{"formula": "ordered ZnGa0.5Al4.5", "sg": "P4/mmm", "xc": "r²SCAN", "convex hull distance ΔE_hull [meV/atom]": 46, "cohesive energy Ec [eV per atom]": 3.13, "density of states at the Fermi energy [per eV per atom]": 0.32, "Sommerfeld constant without mass enhancement [mJ/(mol K²)]": 4.56, "volumetric mass density [g/cm^3]": 3.89}
{"formula": "Ga4Pt3IrY2", "sg": "P-4m2", "xc": "r²SCAN", "convex hull distance ΔE_hull [meV/atom]": 5, "cohesive energy Ec [eV per atom]": 5.38, "density of states at the Fermi energy [per eV per atom]": 0.57, "Sommerfeld constant without mass enhancement [mJ/(mol K²)]": 13.3, "volumetric mass density [g/cm^3]": 11.27, "E_form (SOC) [eV per atom]": -0.990}
{"formula": "Ga4CuPtSr2", "sg": "Amm2", "xc": "r²SCAN", "convex hull distance ΔE_hull [meV/atom]": 43, "cohesive energy Ec [eV per atom]": 3.67, "density of states at the Fermi energy [per eV per atom]": 0.42, "Sommerfeld constant without mass enhancement [mJ/(mol K²)]": 7.84, "volumetric mass density [g/cm^3]": 6.96, "E_form (SOC) [eV per atom]": -0.594}
{"formula": "ScH3", "sg": "Fm-3m", "xc": "r²SCAN", "convex hull distance ΔE_hull [meV/atom]": 114, "cohesive energy Ec [eV per atom]": 3.25, "density of states at the Fermi energy [per eV per atom]": 0.19, "Sommerfeld constant without mass enhancement [mJ/(mol K²)]": 1.80, "volumetric mass density [g/cm^3]": 2.98}
{"formula": "BaMg2Si", "sg": "P4/nmm", "xc": "r²SCAN", "convex hull distance ΔE_hull [meV/atom]": 84, "cohesive energy Ec [eV per atom]": 2.80, "density of states at the Fermi energy [per eV per atom]": 0.22, "Sommerfeld constant without mass enhancement [mJ/(mol K²)]": 2.12, "volumetric mass density [g/cm^3]": 3.15}
{"formula": "PdNi2Ge4", "sg": "R-3m", "xc": "r²SCAN", "convex hull distance ΔE_hull [meV/atom]": 46, "cohesive energy Ec [eV per atom]": 4.36, "density of states at the Fermi energy [per eV per atom]": 0.30, "Sommerfeld constant without mass enhancement [mJ/(mol K²)]": 4.90, "volumetric mass density [g/cm^3]": 8.03}
{"formula": "Ir2Y", "sg": "P63/mmc", "xc": "r²SCAN", "convex hull distance ΔE_hull [meV/atom]": 0.0, "cohesive energy Ec [eV per atom]": 6.99, "density of states at the Fermi energy [per eV per atom]": 0.23, "Sommerfeld constant without mass enhancement [mJ/(mol K²)]": 1.59, "volumetric mass density [g/cm^3]": 14.71, "E_form (SOC) [eV per atom]": -0.876, "lab value": "Ir2Y (Fd-3m): formation enthalpy = -178.2 kJ/mol (powder, direct synthesis calorimetry at 1473 K)"}
{"formula": "In7Mg12Sr2", "sg": "P-3", "xc": "r²SCAN", "convex hull distance ΔE_hull [meV/atom]": 29, "cohesive energy Ec [eV per atom]": 2.16, "density of states at the Fermi energy [per eV per atom]": 0.48, "Sommerfeld constant without mass enhancement [mJ/(mol K²)]": 23.7, "volumetric mass density [g/cm^3]": 3.88}